IBr2Cl (space group Pmma)
functional: PET-OMAD, harmonic (on a structure that the potential relaxed and DFT didn't)
upper-to-lower edge frequency ratio of the lowest phonon band gap (machine-learning potential, 1 if no gap): 1.34
MLIP zero-point energy E_ZPE: 19.8 meV/atom
vibrational entropy at 298 K by a learned potential: 197.6 J/(mol K)
harmonic phonon heat capacity at 298 K calculated with a machine-learned potential: 96.8 J/(mol K)

Li3Cu2SbO6 (space group C2/c)
functional: r2SCAN, harmonic, at constant volume
lattice specific heat at 298 K in the harmonic approximation (r2SCAN): 233 J/(mol K)

ScPdSn (space group P-62c)
functional: a learned potential, quasi-harmonic to first order, at constant pressure, on a structure that the potential relaxed and DFT didn't
heat capacity at constant pressure at 300 K by a learned potential: 72.9 J/(mol K)

rock-salt LiCl (space group Fm-3m)
functional: PET-OMAD-S (machine-learned potential)
direction-averaged CLTE at 300 K: 46.30 ppm/K
Grüneisen parameter at 300 K: 2.059
isobaric heat capacity at 300 K: 49.90 J/(mol K)
entropy at 298.15 K: 58.22 J/(mol K)
observed: linear thermal expansion coefficient 44.76 10⁻⁶/K (cubic, X-ray lattice constants), Grüneisen parameter 1.809 (rock salt, 295 K), heat capacity 48.03 J/(mol K) (298.15 K), standard entropy 59.3 J/(mol K) (cubic, 298 K)

GaAs
functional: DFT (PBEsol)
direction-averaged CLTE at 300 K: 6.215 ppm/K
Grüneisen parameter at 300 K: 0.754
isobaric heat capacity at 300 K: 46.70 J/(mol K)
entropy at 298.15 K: 66.04 J/(mol K)
observed: linear thermal expansion coefficient 5.7 10⁻⁶/K (rounded guide value), Grüneisen parameter 0.72 (298 K), heat capacity 50.6 J/(mol K) (zincblende, 300 K), standard entropy 64.2 J/(mol K) (zincblende, 298.15 K)

B2SeS (space group R-3m)
functional: a learned potential, quasi-harmonic to first order, at constant pressure, on a structure that the potential relaxed and DFT didn't
heat capacity at constant pressure at 300 K by a learned potential: 67.2 J/(mol K)

CuAl3 (space group I4/mmm)
functional: PET-OMAD-S (machine-learned potential)
lowest optical-branch frequency at the BZ center (negative for an imaginary mode): 97.53 cm-1
direction-averaged CLTE at 300 K: 14.74 ppm/K
linear thermal expansivity normal to the c-axis at 300 K: 16.40 ppm/K
linear expansion coefficient α∥c at 300 K: 11.43 ppm/K
Grüneisen parameter at 300 K: 1.525
isobaric heat capacity at 300 K: 94.04 J/(mol K)

LuHf2Nb3In2 (space group P4/mmm)
functional: PET-MAD, harmonic (on a structure that the potential relaxed and DFT didn't)
upper-to-lower edge frequency ratio of the lowest phonon band gap (machine-learning potential, 1 if no gap): 1
MLIP zero-point energy E_ZPE: 21.6 meV/atom
vibrational entropy at 298 K by a learned potential: 336.0 J/(mol K)
harmonic phonon heat capacity at 298 K calculated with a machine-learned potential: 193.6 J/(mol K)

TiAl2 (space group Cmcm)
functional: PET-OMAD-S (machine-learned potential)
lowest optical-branch frequency at the BZ center (negative for an imaginary mode): 172.0 cm-1
direction-averaged CLTE at 300 K: 11.68 ppm/K
Grüneisen parameter at 300 K: 1.466
isobaric heat capacity at 300 K: 67.83 J/(mol K)
entropy at 298.15 K: 73.08 J/(mol K)

InGaP2 (space group P3m1)
functional: DFT (PBEsol)
entropy at 298.15 K: 119.08 J/(mol K)

Zr2Ir2BiSb (space group P3m1)
functional: r2SCAN+D4, quasi-harmonic to first order, at constant pressure
heat capacity at constant pressure at 300 K (r2SCAN): 144.0 J/(mol K)

Ba2CuScO4 (space group P4/mmm)
functional: PBEsol, harmonic
top-to-bottom frequency ratio of the lowest-lying gap in the PBEsol phonon spectrum (1 when there is no gap): 1.14
phonon zero-point energy (ZPE) with the PBEsol functional: 48.1 meV/atom
phonon entropy at 298 K calculated with the PBEsol functional: 224.8 J/(mol K)

LaTcPO (space group P4/nmm)
functional: PET-OMat, quasi-harmonic to first order, at constant pressure (on a structure that the potential relaxed and DFT didn't)
heat capacity at constant pressure at 300 K by a learned potential: 90.0 J/(mol K)

Ag2S (space group P4/nmm)
functional: PET-MAD, harmonic (on a structure that the potential relaxed and DFT didn't)
upper-to-lower edge frequency ratio of the lowest phonon band gap (machine-learning potential, 1 if no gap): 1.54
MLIP zero-point energy E_ZPE: 25.7 meV/atom
vibrational entropy at 298 K by a learned potential: 131.4 J/(mol K)
harmonic phonon heat capacity at 298 K calculated with a machine-learned potential: 70.8 J/(mol K)
observed: Ag2S (P21/c): standard entropy 144 J/(mol K) (low-temperature form, transition at 448 K), heat capacity 75.31 J/(mol K) (298.15 K)

LaB2C4 (space group Cmmm)
functional: a learned potential, quasi-harmonic to first order, at constant pressure, on a structure that the potential relaxed and DFT didn't
heat capacity at constant pressure at 300 K by a learned potential: 86.8 J/(mol K)

Ti2TaH2 (space group I4/mmm), element: Ta
functional: PET-OMAD, harmonic (on a structure that the potential relaxed and DFT didn't)
upper-to-lower edge frequency ratio of the lowest phonon band gap (machine-learning potential, 1 if no gap): 3.56
MLIP zero-point energy E_ZPE: 111.6 meV/atom
vibrational entropy at 298 K by a learned potential: 101.0 J/(mol K)
harmonic phonon heat capacity at 298 K calculated with a machine-learned potential: 74.5 J/(mol K)
Ta phonon band center (MLIP): 110 cm-1

Pa (space group Fm-3m)
functional: PET-OMat, quasi-harmonic to first order, at constant pressure (on a structure that the potential relaxed and DFT didn't)
heat capacity at constant pressure at 300 K by a learned potential: 24.7 J/(mol K)

Sr2NBr (space group R-3m)
functional: PET-OMAD-S (machine-learned potential)
direction-averaged CLTE at 300 K: 17.89 ppm/K
Grüneisen parameter at 300 K: 1.573
isobaric heat capacity at 300 K: 96.08 J/(mol K)
entropy at 298.15 K: 144.16 J/(mol K)

Na2CdH4 (space group Fddd)
functional: PBEsol, harmonic
top-to-bottom frequency ratio of the lowest-lying gap in the PBEsol phonon spectrum (1 when there is no gap): 1.87
phonon zero-point energy (ZPE) with the PBEsol functional: 99.2 meV/atom
phonon entropy at 298 K calculated with the PBEsol functional: 148.4 J/(mol K)
vibrational heat capacity at 298 K from PBEsol harmonic phonon calculations: 110.6 J/(mol K)

LiPt3 (space group Pm-3m)
functional: DFT (PBEsol)
lowest optical-branch frequency at the BZ center (negative for an imaginary mode): 120.6 cm-1
direction-averaged CLTE at 300 K: 8.738 ppm/K
Grüneisen parameter at 300 K: 2.039
isobaric heat capacity at 300 K: 94.20 J/(mol K)
entropy at 298.15 K: 131.96 J/(mol K)

wurtzite HgS (space group P63mc)
functional: DFT (PBEsol)
entropy at 298.15 K: 87.72 J/(mol K)
observed: HgS (phase not stated): standard entropy 82.4 J/(mol K) (298 K)

ZnSnSb2 (space group I-42d), element: Sb
functional: a learned potential, harmonic, at constant volume, on a structure that the potential relaxed and DFT didn't
harmonic phonon heat capacity at 298 K calculated with a machine-learned potential: 96.0 J/(mol K)

Lu5Re2C7 (space group Cmmm)
functional: PBEsol, quasi-harmonic to first order, at constant pressure, with the electrons' part, if any
isobaric heat capacity Cp at 300 K (PBEsol): 269 J/(mol K)

LuOCl (space group P4/nmm)
functional: PBEsol, harmonic
top-to-bottom frequency ratio of the lowest-lying gap in the PBEsol phonon spectrum (1 when there is no gap): 1.48
phonon zero-point energy (ZPE) with the PBEsol functional: 46.6 meV/atom
phonon entropy at 298 K calculated with the PBEsol functional: 84.9 J/(mol K)

AgV3S6 (space group P31m), double counting: fixed, kelvin: 600
functional: PBEsol+DMFT at 600 K with a fixed double counting
share of the density of states projected onto magnetic ions at the poorer gap edge in dynamical mean-field theory (0 if there is no gap or a wide band sets it): 0.0 %
electronic heat capacity coefficient by DMFT: 81 mJ/(mol K²)

GaBP2 (space group P-4m2)
functional: DFT (PBEsol)
entropy at 298.15 K: 73.64 J/(mol K)

B1 HfC
functional: DFT (PBEsol)
direction-averaged CLTE at 300 K: 5.345 ppm/K
Grüneisen parameter at 300 K: 1.603
isobaric heat capacity at 300 K: 37.88 J/(mol K)
entropy at 298.15 K: 38.84 J/(mol K)
observed: linear thermal expansion coefficient 6.59 10⁻⁶/K (polycrystal, 298 to 885 K, interferometric dilatometry), heat capacity 34.2 J/(mol K) (293 K), standard entropy 40.1 J/(mol K) (298 K)

Cs2Ba2Mg3(CO3)6 (space group R-3)
functional: a learned potential, harmonic, on a structure that the potential relaxed and DFT didn't
upper-to-lower edge frequency ratio of the lowest phonon band gap (machine-learning potential, 1 if no gap): 1.05
MLIP zero-point energy E_ZPE: 98.9 meV/atom
vibrational entropy at 298 K by a learned potential: 632 J/(mol K)

Pb7GeS8 (space group P213)
functional: a learned potential, harmonic, at constant volume, on a structure that the potential relaxed and DFT didn't
harmonic phonon heat capacity at 298 K calculated with a machine-learned potential: 381 J/(mol K)

RbLaO2 (space group R-3m)
functional: DFT (PBEsol)
lowest optical-branch frequency at the BZ center (negative for an imaginary mode): 62.18 cm-1
direction-averaged CLTE at 300 K: 13.57 ppm/K
linear thermal expansivity normal to the c-axis at 300 K: 9.954 ppm/K
linear expansion coefficient α∥c at 300 K: 20.80 ppm/K
Grüneisen parameter at 300 K: 1.450
isobaric heat capacity at 300 K: 92.32 J/(mol K)

TaO(BO3) (space group Pmma)
functional: r2SCAN, harmonic, at constant volume
lattice specific heat at 298 K in the harmonic approximation (r2SCAN): 96.0 J/(mol K)

chalcopyrite CuAlTe2
functional: DFT (PBEsol)
lowest optical-branch frequency at the BZ center (negative for an imaginary mode): 54.88 cm-1
direction-averaged CLTE at 300 K: 6.878 ppm/K
Grüneisen parameter at 300 K: 0.825
isobaric heat capacity at 300 K: 94.20 J/(mol K)
entropy at 298.15 K: 150.52 J/(mol K)
observed: linear thermal expansion coefficient 9.13 10⁻⁶/K (chalcopyrite, powder, 298 K, average over directions, (2a+c)/3, X-ray diffraction)